{"compound": "PdSnSe2", "space_group": "R-3m", "method": "PBEsol+DMFT", "Sommerfeld coefficient γ [mJ/(mol K²)]": 6.512}
{"compound": "BaCuLaS3", "space_group": "No. 62", "method": "DFT (r2SCAN)", "S_vib(50 K) [J/(mol K)]": 24.6, "S_vib(100 K) [J/(mol K)]": 75.6, "S_vib(200 K) [J/(mol K)]": 156.6, "S_vib(298 K) [J/(mol K)]": 211.2, "S_vib(600 K) [J/(mol K)]": 312.6, "S_vib(1000 K) [J/(mol K)]": 388.2}
{"compound": "AgK2P", "space_group": "No. 63", "method": "r2SCAN+rVV10", "S_vib(50 K) [J/(mol K)]": 24.4, "S_vib(100 K) [J/(mol K)]": 65.6, "S_vib(200 K) [J/(mol K)]": 123.6, "S_vib(298 K) [J/(mol K)]": 160.8, "S_vib(600 K) [J/(mol K)]": 229.2, "S_vib(1000 K) [J/(mol K)]": 279.6}
{"compound": "Sc2AsTe", "space_group": "P63/mmc", "method": "r2SCAN, harmonic", "r2SCAN ratio of the top to the bottom of the first phonon gap (1 if gapless)": 1.07, "zero-point energy (ZPE) calculated with r2SCAN [meV atom⁻¹]": 31.6, "entropy of lattice vibrations at 298 K at the r2SCAN level [J/(mol K)]": 130.0}
{"compound": "Al3RuSc10", "space_group": "No. 194", "method": "DFT (r2SCAN)", "energy above the convex hull [meV atom⁻¹]": 6, "atomization energy per atom [eV/atom]": 4.45, "density of states at the Fermi level [per eV per atom]": 0.73, "Sommerfeld constant without mass enhancement [mJ/(mol K²)]": 24.2, "density ρ [g/cm³]": 3.43}
{"compound": "CePa2Pu3P6", "space_group": "C2/m", "method": "DFT (r2SCAN)", "energy above the convex hull [meV atom⁻¹]": 2, "atomization energy per atom [eV/atom]": 5.46, "density of states at the Fermi level [per eV per atom]": 0.55, "Sommerfeld constant without mass enhancement [mJ/(mol K²)]": 15.5, "density ρ [g/cm³]": 9.04}
{"compound": "CrNa3Se8V3", "space_group": "No. 166", "method": "DFT (r2SCAN)", "energy above the convex hull [meV atom⁻¹]": 24, "atomization energy per atom [eV/atom]": 3.79, "density of states at the Fermi level [per eV per atom]": 0.48, "Sommerfeld constant without mass enhancement [mJ/(mol K²)]": 17.1, "density ρ [g/cm³]": 4.60}
{"compound": "CaF2-type nickel disilicide (NiSi2)", "method": "PET-OMat, by thermodynamic integration", "m.p. (universal ML force field) [K]": 1245, "heat of fusion by a universal potential [kJ/mol]": 81.0, "volume change on melting (universal potential) [%]": 4.3, "measured": "melting point = 993 °C (CaF2 type)"}
{"compound": "AgIn5Se8", "space_group": "No. 111", "method": "r2SCAN+rVV10", "S_vib(50 K) [J/(mol K)]": 111, "S_vib(100 K) [J/(mol K)]": 251, "S_vib(200 K) [J/(mol K)]": 452, "S_vib(298 K) [J/(mol K)]": 584, "S_vib(600 K) [J/(mol K)]": 822, "S_vib(1000 K) [J/(mol K)]": 1000}
{"compound": "K2CaSi2O5(CO3)", "space_group": "P6322", "method": "DFT (r2SCAN)", "heat capacity at constant volume (50 K) [J/(mol K)]": 48, "heat capacity at constant volume (100 K) [J/(mol K)]": 119, "heat capacity at constant volume (200 K) [J/(mol K)]": 195, "heat capacity at constant volume (298 K) [J/(mol K)]": 237, "heat capacity at constant volume (600 K) [J/(mol K)]": 301, "heat capacity at constant volume (1000 K) [J/(mol K)]": 329}
{"compound": "amorphous Zr0.81Y0.19O1.91", "method": "r2SCAN+rVV10", "remark": "a learned potential made the glass", "vibrational entropy at 300 K [k_B per atom]": 2.32, "zero-point vibrational energy [meV atom⁻¹]": 66.6}
{"compound": "amorphous Al0.54Hf0.41Ta0.05O1.75", "method": "r2SCAN+rVV10", "remark": "a learned potential made the glass", "vibrational entropy at 300 K [k_B per atom]": 2.02, "zero-point vibrational energy [meV atom⁻¹]": 79.5}
{"compound": "Al4CuRh5", "space_group": "No. 123", "method": "DFT (r2SCAN)", "energy above the convex hull [meV atom⁻¹]": 26, "atomization energy per atom [eV/atom]": 5.49, "density of states at the Fermi level [per eV per atom]": 0.29, "Sommerfeld constant without mass enhancement [mJ/(mol K²)]": 6.8, "density ρ [g/cm³]": 8.70}
{"compound": "BGaTi", "space_group": "No. 187", "system": "-1% isotropic strain within the (0001) plane", "method": "PBEsol+DMFT", "Sommerfeld coefficient γ [mJ/(mol K²)]": 0.768}
{"compound": "Al4MgRh", "space_group": "No. 51", "method": "DFT (r2SCAN)", "energy above the convex hull [meV atom⁻¹]": 17, "atomization energy per atom [eV/atom]": 4.04, "density of states at the Fermi level [per eV per atom]": 0.24, "Sommerfeld constant without mass enhancement [mJ/(mol K²)]": 3.42, "density ρ [g/cm³]": 3.80}
{"compound": "AlSSi", "space_group": "No. 166", "method": "r2SCAN+rVV10, quasi-harmonic to first order, at constant pressure, with the electrons' part, if any", "remark": "relaxed again to a c axis 7% shorter than its try's", "C_p(300 K) from r2SCAN [J/(mol K)]": 62.1}
{"compound": "Ba2CuLa4O10Pt", "space_group": "No. 65", "method": "DFT (r2SCAN)", "heat capacity at constant volume (50 K) [J/(mol K)]": 101, "heat capacity at constant volume (100 K) [J/(mol K)]": 218, "heat capacity at constant volume (200 K) [J/(mol K)]": 337, "heat capacity at constant volume (298 K) [J/(mol K)]": 385, "heat capacity at constant volume (600 K) [J/(mol K)]": 430, "heat capacity at constant volume (1000 K) [J/(mol K)]": 443}
{"compound": "AuInTe4", "space_group": "No. 12", "method": "r2SCAN+rVV10", "energy above the convex hull [meV atom⁻¹]": 58, "atomization energy per atom [eV/atom]": 2.90, "density of states at the Fermi level [per eV per atom]": 0.38, "Sommerfeld constant without mass enhancement [mJ/(mol K²)]": 5.40, "density ρ [g/cm³]": 7.89, "ΔH_f (incl. SOC) [eV/atom]": -0.156}
{"compound": "La3Ni8Zn", "space_group": "No. 160", "method": "DFT (r2SCAN)", "energy above the convex hull [meV atom⁻¹]": 37, "atomization energy per atom [eV/atom]": 4.47, "density of states at the Fermi level [per eV per atom]": 0.52, "Sommerfeld constant without mass enhancement [mJ/(mol K²)]": 14.8, "density ρ [g/cm³]": 8.64}
{"compound": "Au4Ca5Ga", "space_group": "No. 123", "method": "DFT (r2SCAN)", "energy above the convex hull [meV atom⁻¹]": 42, "atomization energy per atom [eV/atom]": 3.44, "density of states at the Fermi level [per eV per atom]": 0.58, "Sommerfeld constant without mass enhancement [mJ/(mol K²)]": 13.8, "density ρ [g/cm³]": 7.43, "ΔH_f (incl. SOC) [eV/atom]": -0.750}
{"compound": "Al3Co3Cu", "space_group": "No. 160", "system": "uniaxial [0001] strain of +1.5%", "method": "PBEsol+DMFT", "Sommerfeld coefficient γ [mJ/(mol K²)]": 55.811}
{"compound": "Sc6Pt2Ga", "space_group": "Immm", "method": "DFT (r2SCAN)", "energy above the convex hull [meV atom⁻¹]": 70, "atomization energy per atom [eV/atom]": 5.07, "density of states at the Fermi level [per eV per atom]": 0.78, "Sommerfeld constant without mass enhancement [mJ/(mol K²)]": 16.56, "density ρ [g/cm³]": 6.41, "ΔH_f (incl. SOC) [eV/atom]": -0.811}
{"compound": "CuIrMg3Y3Zn", "space_group": "No. 174", "method": "DFT (r2SCAN)", "energy above the convex hull [meV atom⁻¹]": 0.0, "atomization energy per atom [eV/atom]": 3.76, "density of states at the Fermi level [per eV per atom]": 0.88, "Sommerfeld constant without mass enhancement [mJ/(mol K²)]": 18.72, "density ρ [g/cm³]": 5.65, "ΔH_f (incl. SOC) [eV/atom]": -0.426}
{"compound": "Mo4NbTi", "space_group": "No. 65", "method": "PBEsol+DMFT", "Sommerfeld coefficient γ [mJ/(mol K²)]": 8.916}
{"compound": "GeHfTe", "space_group": "No. 129", "method": "r2SCAN+rVV10", "S_vib(50 K) [J/(mol K)]": 10.8, "S_vib(100 K) [J/(mol K)]": 38.4, "S_vib(200 K) [J/(mol K)]": 81.6, "S_vib(298 K) [J/(mol K)]": 109.5, "S_vib(600 K) [J/(mol K)]": 160.8, "S_vib(1000 K) [J/(mol K)]": 198.9}
{"compound": "LiP2Pd4", "space_group": "No. 65", "method": "DFT (r2SCAN)", "energy above the convex hull [meV atom⁻¹]": 25, "atomization energy per atom [eV/atom]": 4.11, "density of states at the Fermi level [per eV per atom]": 0.32, "Sommerfeld constant without mass enhancement [mJ/(mol K²)]": 5.32, "density ρ [g/cm³]": 7.70}
{"compound": "Cl6IrMn", "space_group": "No. 5", "method": "r2SCAN+U+rVV10", "energy above the convex hull [meV atom⁻¹]": 0.0, "density of states at the Fermi level [per eV per atom]": 0.64, "Sommerfeld constant without mass enhancement [mJ/(mol K²)]": 12.16, "density ρ [g/cm³]": 4.17, "ΔH_f (incl. SOC) [eV/atom]": -1.006}
{"compound": "Be8CoNi4", "space_group": "No. 10", "method": "r2SCAN, harmonic, at constant volume", "harmonic phonon specific heat C_ph at 298 K using the r2SCAN functional [J/(mol K)]": 242}
{"compound": "Ag7La3Si4", "space_group": "No. 12", "method": "DFT (r2SCAN)", "energy above the convex hull [meV atom⁻¹]": 85, "atomization energy per atom [eV/atom]": 3.98, "density of states at the Fermi level [per eV per atom]": 0.31, "Sommerfeld constant without mass enhancement [mJ/(mol K²)]": 10.4, "density ρ [g/cm³]": 7.40}
{"compound": "Li2C6H4O8S2·2H2O", "space_group": "No. 2", "method": "r2SCAN+rVV10", "heat capacity at constant volume (50 K) [J/(mol K)]": 48, "heat capacity at constant volume (100 K) [J/(mol K)]": 123, "heat capacity at constant volume (200 K) [J/(mol K)]": 249, "heat capacity at constant volume (298 K) [J/(mol K)]": 339, "heat capacity at constant volume (600 K) [J/(mol K)]": 496, "heat capacity at constant volume (1000 K) [J/(mol K)]": 582}
{"compound": "Hf4NiSb", "space_group": "No. 124", "method": "PBEsol+DMFT", "Sommerfeld coefficient γ [mJ/(mol K²)]": 12.984}
{"compound": "NiPt", "space_group": "No. 187", "method": "DFT (r2SCAN)", "energy above the convex hull [meV atom⁻¹]": 103, "atomization energy per atom [eV/atom]": 5.20, "density of states at the Fermi level [per eV per atom]": 1.10, "Sommerfeld constant without mass enhancement [mJ/(mol K²)]": 5.20, "density ρ [g/cm³]": 15.81, "ΔH_f (incl. SOC) [eV/atom]": -0.024, "measured": "NiPt (P4/mmm): formation enthalpy = -19 kJ/mol (298 K, calorimetry); Pt0.5Ni0.5 (alloy, disordered fcc, Fm-3m): Sommerfeld coefficient = 12.81 mJ/(mol K²) (polycrystal, disordered, low-temperature specific heat)"}